Computed values

1. HfRuSi (space group Pnma): r2SCAN lowest zone-center optical phonon frequency (negative if imaginary) 94.75 cm⁻¹, direction-averaged CLTE at 300 K 6.073 ppm/°C, mode-averaged Grüneisen parameter at T = 300 K 1.574, C_p(300 K) 68.52 J/(mol K), absolute entropy at 298.15 K 87.78 J/(mol K)
2. A15 Mo3Ir: PBEsol lowest zone-center optical phonon frequency (negative if imaginary) 91.92 cm⁻¹, direction-averaged CLTE at 300 K 6.729 ppm/°C, mode-averaged Grüneisen parameter at T = 300 K 2.301, C_p(300 K) 99.00 J/(mol K), absolute entropy at 298.15 K 140.72 J/(mol K)
3. MoPt (space group P4/mmm, #123): PBEsol lowest zone-center optical phonon frequency (negative if imaginary) 136.5 cm⁻¹, direction-averaged CLTE at 300 K 8.554 ppm/°C, linear thermal expansion coefficient perpendicular to the c axis at 300 K 10.16 ppm/°C, α_c at 300 K 5.330 ppm/°C, mode-averaged Grüneisen parameter at T = 300 K 2.866, C_p(300 K) 49.96 J/(mol K)
4. TaCuAl2 (space group P4/mmm): r2SCAN lowest zone-center optical phonon frequency (negative if imaginary) 130.9 cm⁻¹, direction-averaged CLTE at 300 K 9.086 ppm/°C, mode-averaged Grüneisen parameter at T = 300 K 1.663, C_p(300 K) 91.68 J/(mol K), absolute entropy at 298.15 K 110.28 J/(mol K)
5. YGa3 (space group Pm-3m): r2SCAN lowest zone-center optical phonon frequency (negative if imaginary) 76.66 cm⁻¹, direction-averaged CLTE at 300 K 18.77 ppm/°C, mode-averaged Grüneisen parameter at T = 300 K 1.955, C_p(300 K) 100.52 J/(mol K), absolute entropy at 298.15 K 157.68 J/(mol K)
6. SnGeSi4 (space group Imm2, #44): PET-OMAD-S (machine-learned potential) lowest zone-center optical phonon frequency (negative if imaginary) 70.29 cm⁻¹, direction-averaged CLTE at 300 K 2.701 ppm/°C, mode-averaged Grüneisen parameter at T = 300 K 0.373, C_p(300 K) 128.94 J/(mol K), absolute entropy at 298.15 K 160.08 J/(mol K)
7. Sc2BiSbO8 (space group Cmmm, #65): PET-OMAD-S (machine-learned potential) lowest zone-center optical phonon frequency (negative if imaginary) 103.8 cm⁻¹, direction-averaged CLTE at 300 K 5.072 ppm/°C, mode-averaged Grüneisen parameter at T = 300 K 0.942, C_p(300 K) 231.8 J/(mol K), absolute entropy at 298.15 K 222.6 J/(mol K)
8. GaAl2P2N (space group Imm2, #44): PET-OMAD-S (machine-learned potential) lowest zone-center optical phonon frequency (negative if imaginary) 109.2 cm⁻¹, direction-averaged CLTE at 300 K 4.307 ppm/°C, mode-averaged Grüneisen parameter at T = 300 K 0.674, C_p(300 K) 121.20 J/(mol K), absolute entropy at 298.15 K 125.46 J/(mol K)
9. CdGaSbS (space group R3m, #160): PBEsol lowest zone-center optical phonon frequency (negative if imaginary) 45.13 cm⁻¹, direction-averaged CLTE at 300 K 7.026 ppm/°C, linear thermal expansion coefficient perpendicular to the c axis at 300 K 7.381 ppm/°C, α_c at 300 K 6.317 ppm/°C, mode-averaged Grüneisen parameter at T = 300 K 0.793, C_p(300 K) 94.48 J/(mol K)
10. millerite (NiS): PET-OMAD-S (machine-learned potential) lowest zone-center optical phonon frequency (negative if imaginary) 160.2 cm⁻¹, direction-averaged CLTE at 300 K 10.28 ppm/°C, mode-averaged Grüneisen parameter at T = 300 K 1.579, C_p(300 K) 45.06 J/(mol K), absolute entropy at 298.15 K 50.70 J/(mol K) [lab value: linear thermal expansion coefficient 14.5 10⁻⁶/K (295 K), heat capacity 11.26 cal/(mol K) (γ, 298 K), standard entropy 52.992 J/(mol K) (β (rhombohedral), single crystal, 298 K)]
11. MgYPd2 (space group Fm-3m, #225): PET-OMAD-S (machine-learned potential) lowest zone-center optical phonon frequency (negative if imaginary) 85.20 cm⁻¹, direction-averaged CLTE at 300 K 15.47 ppm/°C, mode-averaged Grüneisen parameter at T = 300 K 2.021, C_p(300 K) 98.40 J/(mol K), absolute entropy at 298.15 K 159.80 J/(mol K)
12. AlB (space group R-3m, #166): r2SCAN lowest zone-center optical phonon frequency (negative if imaginary) 180.0 cm⁻¹, direction-averaged CLTE at 300 K 11.24 ppm/°C, linear thermal expansion coefficient perpendicular to the c axis at 300 K 7.933 ppm/°C, α_c at 300 K 17.85 ppm/°C, mode-averaged Grüneisen parameter at T = 300 K 1.759, C_p(300 K) 36.34 J/(mol K)
13. RhPt2 (space group P-3m1, #164): PET-OMAD-S (machine-learned potential) lowest zone-center optical phonon frequency (negative if imaginary) 79.37 cm⁻¹, direction-averaged CLTE at 300 K 8.083 ppm/°C, linear thermal expansion coefficient perpendicular to the c axis at 300 K 7.393 ppm/°C, α_c at 300 K 9.463 ppm/°C, mode-averaged Grüneisen parameter at T = 300 K 2.366, C_p(300 K) 73.08 J/(mol K)
14. IrPt (space group R-3m, #166): PET-OMAD-S (machine-learned potential) lowest zone-center optical phonon frequency (negative if imaginary) 113.3 cm⁻¹, direction-averaged CLTE at 300 K 5.276 ppm/°C, linear thermal expansion coefficient perpendicular to the c axis at 300 K 4.464 ppm/°C, α_c at 300 K 6.901 ppm/°C, mode-averaged Grüneisen parameter at T = 300 K 1.689, C_p(300 K) 48.50 J/(mol K)
15. InAl2P2As (space group Cm): PBEsol lowest zone-center optical phonon frequency (negative if imaginary) 77.29 cm⁻¹, mean electronic dielectric constant ε_∞ 9.603, direction-averaged CLTE at 300 K 3.287 ppm/°C, mode-averaged Grüneisen parameter at T = 300 K 0.468, C_p(300 K) 130.80 J/(mol K), absolute entropy at 298.15 K 164.40 J/(mol K)
16. Ru2CuAl (space group P4/mmm, #123): PET-OMAD-S (machine-learned potential) lowest zone-center optical phonon frequency (negative if imaginary) 47.49 cm⁻¹, direction-averaged CLTE at 300 K 9.883 ppm/°C, mode-averaged Grüneisen parameter at T = 300 K 2.170, C_p(300 K) 92.52 J/(mol K), absolute entropy at 298.15 K 115.00 J/(mol K)
17. chalcopyrite MgSiP2 (space group I-42d, #122): PET-OMAD-S (machine-learned potential) lowest zone-center optical phonon frequency (negative if imaginary) 111.7 cm⁻¹, direction-averaged CLTE at 300 K 3.907 ppm/°C, mode-averaged Grüneisen parameter at T = 300 K 0.506, C_p(300 K) 83.68 J/(mol K), absolute entropy at 298.15 K 91.96 J/(mol K)
18. Pt2Si (space group Fm-3m, #225): r2SCAN lowest zone-center optical phonon frequency (negative if imaginary) 162.6 cm⁻¹, direction-averaged CLTE at 300 K 8.088 ppm/°C, mode-averaged Grüneisen parameter at T = 300 K 2.259, C_p(300 K) 70.68 J/(mol K), absolute entropy at 298.15 K 98.28 J/(mol K)
19. Mo2RhIr (space group Pmmm, #47): PET-OMAD-S (machine-learned potential) lowest zone-center optical phonon frequency (negative if imaginary) 116.0 cm⁻¹, direction-averaged CLTE at 300 K 7.758 ppm/°C, mode-averaged Grüneisen parameter at T = 300 K 2.355, C_p(300 K) 96.28 J/(mol K), absolute entropy at 298.15 K 130.80 J/(mol K)
20. Hf2ZrAlC4 (space group Pmmm, #47): PBEsol lowest zone-center optical phonon frequency (negative if imaginary) 126.1 cm⁻¹, direction-averaged CLTE at 300 K 7.141 ppm/°C, mode-averaged Grüneisen parameter at T = 300 K 1.789, C_p(300 K) 156.96 J/(mol K), absolute entropy at 298.15 K 153.76 J/(mol K)
21. Mg2Sc6O (space group Fm-3m, #225): PBEsol lowest zone-center optical phonon frequency (negative if imaginary) 60.95 cm⁻¹, direction-averaged CLTE at 300 K 10.85 ppm/°C, mode-averaged Grüneisen parameter at T = 300 K 1.114, C_p(300 K) 214.74 J/(mol K), absolute entropy at 298.15 K 260.10 J/(mol K)
22. BaSrPb (space group F-43m, #216): PBEsol lowest zone-center optical phonon frequency (negative if imaginary) 78.63 cm⁻¹, direction-averaged CLTE at 300 K 15.65 ppm/°C, mode-averaged Grüneisen parameter at T = 300 K 1.188, C_p(300 K) 75.30 J/(mol K), absolute entropy at 298.15 K 161.94 J/(mol K)
23. Ta3Ru (space group Pm-3n, #223): PET-OMAD-S (machine-learned potential) lowest zone-center optical phonon frequency (negative if imaginary) 98.22 cm⁻¹, direction-averaged CLTE at 300 K 5.452 ppm/°C, mode-averaged Grüneisen parameter at T = 300 K 1.518, C_p(300 K) 96.60 J/(mol K), absolute entropy at 298.15 K 146.64 J/(mol K)
24. Hf2Pd (space group I4/mmm, #139): PET-OMAD-S (machine-learned potential) lowest zone-center optical phonon frequency (negative if imaginary) 106.3 cm⁻¹, direction-averaged CLTE at 300 K 10.40 ppm/°C, mode-averaged Grüneisen parameter at T = 300 K 1.954, C_p(300 K) 74.37 J/(mol K), absolute entropy at 298.15 K 129.18 J/(mol K)
25. GeSi9 (space group I-4, #82): PET-OMAD-S (machine-learned potential) lowest zone-center optical phonon frequency (negative if imaginary) 140.2 cm⁻¹, direction-averaged CLTE at 300 K 2.043 ppm/°C, mode-averaged Grüneisen parameter at T = 300 K 0.314, C_p(300 K) 204.1 J/(mol K), absolute entropy at 298.15 K 213.0 J/(mol K)
26. ZrNH (space group F-43m): PBEsol lowest zone-center optical phonon frequency (negative if imaginary) 353.8 cm⁻¹, direction-averaged CLTE at 300 K 6.270 ppm/°C, mode-averaged Grüneisen parameter at T = 300 K 1.669, C_p(300 K) 43.02 J/(mol K), absolute entropy at 298.15 K 40.29 J/(mol K)
27. BaSb (space group C2/m, #12): PET-OMAD-S (machine-learned potential) lowest zone-center optical phonon frequency (negative if imaginary) 48.34 cm⁻¹, direction-averaged CLTE at 300 K 16.20 ppm/°C, mode-averaged Grüneisen parameter at T = 300 K 1.341, C_p(300 K) 50.12 J/(mol K), absolute entropy at 298.15 K 100.56 J/(mol K)
28. Ga2AsSb (space group R-3m, #166): r2SCAN lowest zone-center optical phonon frequency (negative if imaginary) 72.59 cm⁻¹, direction-averaged CLTE at 300 K 22.06 ppm/°C, linear thermal expansion coefficient perpendicular to the c axis at 300 K 17.62 ppm/°C, α_c at 300 K 30.94 ppm/°C, mode-averaged Grüneisen parameter at T = 300 K 2.407, C_p(300 K) 103.44 J/(mol K)
29. La2PAs (space group R-3m): PET-OMAD-S (machine-learned potential) lowest zone-center optical phonon frequency (negative if imaginary) 78.66 cm⁻¹, direction-averaged CLTE at 300 K 6.788 ppm/°C, mode-averaged Grüneisen parameter at T = 300 K 1.007, C_p(300 K) 97.36 J/(mol K), absolute entropy at 298.15 K 167.44 J/(mol K)
30. Ni2AuPb (space group Fm-3m, #225): PET-OMAD-S (machine-learned potential) lowest zone-center optical phonon frequency (negative if imaginary) 117.5 cm⁻¹, direction-averaged CLTE at 300 K 17.22 ppm/°C, mode-averaged Grüneisen parameter at T = 300 K 2.837, C_p(300 K) 101.00 J/(mol K), absolute entropy at 298.15 K 170.16 J/(mol K)
31. MgGa2Se4 (space group P-42m, #111): r2SCAN lowest zone-center optical phonon frequency (negative if imaginary) 84.02 cm⁻¹, direction-averaged CLTE at 300 K 7.320 ppm/°C, mode-averaged Grüneisen parameter at T = 300 K 0.616, C_p(300 K) 163.94 J/(mol K), absolute entropy at 298.15 K 243.39 J/(mol K)
32. stannite Cu2HgGeTe4 (space group I-42m): r2SCAN lowest zone-center optical phonon frequency (negative if imaginary) 36.14 cm⁻¹, direction-averaged CLTE at 300 K 9.990 ppm/°C, mode-averaged Grüneisen parameter at T = 300 K 1.106, C_p(300 K) 195.12 J/(mol K), absolute entropy at 298.15 K 350.16 J/(mol K)